Compound  Symmetry  Case  expt.  Theory  Calculated energy gap [eV]
Cs2AgNp3S8  No. 1  -  -  hybrid DFT (HSE06)  0.86
Sr2Hg4In2BiSb  No. 8  -  -  rMGGAC  0.00
Ba4SrAl6  No. 187  -  -  DFT (r2SCAN)  0.00
La3Au3Sb4  No. 220  -  band gap 0.15 eV (polycrystal, optical reflectivity)  hybrid DFT (HSE06)  0.91
Ti3TaFe8AlSi3  No. 221  -  -  hybrid DFT (HSE06)  1.84
ordered Hf0.5Zr2.5Al  No. 55  -  -  DFT (r2SCAN)  0.00
ordered Sc0.5Al0.5N  No. 141  ε_biax = +1.5% in the (001) plane, all other strains zero  -  DFT-PBEsol  0.94
VSiO4  No. 141  -  -  hybrid DFT (HSE06)  2.74
Fe5O3F7  No. 5  -  -  hybrid DFT (HSE06)  1.40
Tl2BiP2S7  No. 15  -  -  hybrid DFT (HSE06)  2.78
CoNi3In4  Im-3m  -  -  HSE12  0.00
Ga5AlO9  No. 147  -  -  hybrid DFT (HSE06)  5.10
ordered Zn0.25Cd0.75ZrBi  No. 107  -  -  DFT (r2SCAN)  0.00
Cs2KCu2Br6  No. 12  -  -  r²SCAN+rVV10  0.00
Mg3BN3  P63/mmc  -  -  DD-RSH-CAM  3.54
Ga2TeS2  No. 9  -  -  hybrid DFT (HSE06)  1.35